cadmium(II) sulfide [P63mc], P_{S}, site 2b at 1/3 2/3 0.96
functional: r2SCAN+rVV10 with HSE06 band edges
(+1/+2) double donor level above the valence band: 0.17 eV
(+1/+2) double donor level below the conduction band: 2.00 eV
(-1/0) acceptor level above the valence band: 1.03 eV
(-1/0) acceptor level below the conduction band: 1.14 eV

C18H9Cl3N6O3 [P-1]
functional: r2SCAN+rVV10
cell volume per atom: 11.8 Å³/atom

ScAl3 on ZnS(110)
functional: r²SCAN
interface energy per unit area: -0.25 J/m2

Ge5Si(010) surface [P21/m], 8.0 Å film, hydrogen-capped
functional: r²SCAN
E_vac − E_CBM: 3.13 eV

Sc2Pd2Zn [Immm], on the lattice of Sc2Ni2Zn
functional: PBEsol
room-temperature resistivity: 22.4 μΩ cm

MgCd4Se5 [I-4]
functional: r2SCAN+rVV10 shifted to the HSE06 gap
ordinary index n_o at 589 nm (E ⊥ c): 2.67
index of refraction along c at a wavelength of 589 nm: 2.68

manganese(II) perrhenate [C2/m]
functional: r2SCAN+U+rVV10
highest spin moment in any atom-centred sphere: 4.20 Bohr magnetons

FeCuAl(100) surface [P4/nmm], 4.4 Å film
functional: PBEsol
surface energy per unit area: 2.29 J/m2

CaCoC [P21/c]
functional: r²SCAN
Ca 3d projected DOS at the Fermi level (states/eV per Ca atom): 0.11
Co 3d projected DOS at the Fermi level (states/eV per Co atom): 0.19
C 2p projected DOS at the Fermi level (states/eV per C atom): 0.065

Pt3Ga/zinc oxide (10-10) contact
functional: r2SCAN with HSE06 band edges
remark: this method failed its lab check
n-type Schottky barrier height: 0.24 eV
p-type Schottky barrier height: 2.26 eV

TlSCN [Pbcm]
functional: r²SCAN
calculated spin-orbit-corrected direct band-gap energy: 2.43 eV

PrNdGeI2 [P3m1]
functional: r2SCAN+rVV10
effective mass of electrons: 0.29 m₀

CaCd2P2 [P-3m1], +2% biaxial strain in the (0001) plane
functional: PBE0@PBE
calculated direct gap E_g,dir: 2.018 eV
expt.: unstrained CaCd2P2 (P-3m1): band gap 1.58 eV (powder, photoluminescence)

Sc2TiO [P63/mmc], on the lattice of Sc2ZrO
functional: LDA
near-Fermi-level density of states (DOS, window half-width ≈ 0.2 eV): 1.002 states/eV per atom

PdPt6Cu [P4/mmm]
functional: r²SCAN
volume-normalised absorption cross-section of a small spherical particle in water over 400–700 nm: 12 μm²/μm³
volume-normalised absorption cross-section of a small spherical particle in water over 700–1350 nm: 2.1 μm²/μm³

Ge3SeS2 [P21/m]
functional: r2SCAN+rVV10
DOS-weighted average of E − E_VBM over occupied S 3p states: -3.80 eV

Ti3MoNi [Cmcm]
functional: r²SCAN
C44: 63.8 GPa
C55: 93.4 GPa
C66: 68.2 GPa

Cu3GeTe4 [Pmn21]
functional: r2SCAN+rVV10
calculated electronic band gap E_g with SOC included: 0.00 eV

Sr2InF7 [P21/c], positive charge carriers (holes)
functional: HSE06 + spin-orbit coupling
remark: The holes are so heavy that they may hop rather than move in bands, which the calculation assumes
Seebeck coefficient S at T = 900 K and doping concentration 1e+18 cm⁻³: 918 μV K⁻¹
Seebeck coefficient S at T = 900 K and doping concentration 1e+19 cm⁻³: 720 μV K⁻¹
Seebeck coefficient S at T = 900 K and doping concentration 1e+20 cm⁻³: 522 μV K⁻¹
Seebeck coefficient S at T = 900 K and doping concentration 1e+21 cm⁻³: 325 μV K⁻¹

vanadium disulfide [R-3m]
functional: r2SCAN+rVV10
spontaneous magnetization: 0.21 T
spin polarization at the Fermi level: 40 %

NiInZrS3 [P21/m]
functional: HSE06
max abs(m) in Ni atomic spheres: 0.95 Bohr magnetons

Mn3O(SeO3)3 [C2/m]
functional: r2SCAN+U
K/μ: 1.87
longitudinal sound velocity: 4.31 km s⁻¹
S-wave velocity V_S: 2.40 km s⁻¹
average sound velocity: 2.68 km s⁻¹
Debye temperature: 331 K
κ_ph,min: 0.88 W/mK

Sc5SiSe5 [C2/m]
functional: Meep, on r2SCAN
WGP extinction ratio at 365 nm: 22.9 dB
365 nm transmittance as a wire-grid polarizer: 67 %

trigonal LN, +0.5% biaxial strain in the (11-20) plane
functional: PET-OMat-S (machine-learned potential)
softest optical mode frequency at q = 0 (negative if unstable): 138.7 1/cm

Al4Ga [I4/m], on the lattice of Al4Si
functional: HSE06
calculated band gap E_g: 0.00 eV

PbSnTeSe [P21/m], +1.2% shear strain between [100] and [010]
functional: PBEsol
softest optical mode frequency at q = 0 (negative if unstable): 31.68 1/cm

Si27PC4 [P1], close pair
functional: r²SCAN
minimum distance between the two phosphorus atoms: 2.224 angstrom

Rb2ScSi4O10F [I4/m]
functional: r²SCAN
m*_DOS (electrons): 0.51 m₀
conduction band effective density of states N_c at 300 K: 9.2e+18 cm^-3
gap to the next-higher conduction band: 0.26 eV
hole mass: 4.2 m₀
valence band DOS mass: 5.5 m₀
valence band effective density of states N_v at 300 K: 3.2e+20 cm^-3

MnP-type palladium monosilicide(111) surface
functional: r²SCAN
WF: 4.79 eV

Ba5Hf4O13 [I4/mmm]
functional: MACE-MPA-0 (machine-learned potential)
cell volume per atom: 15.6 Å³/atom

orthorhombic bismuth tantalate, Bi_{Ta}
functional: r2SCAN with HSE06 band edges
remark: further charges may be stable
emission FWHM at 300 K for electron capture in charge state -1: 0.61 eV

CuFeSc2O5 [Pna21]
functional: r2SCAN+U, by a search for non-collinear orders
total magnetic moment allowing for noncollinear order: 0.00 μB per formula unit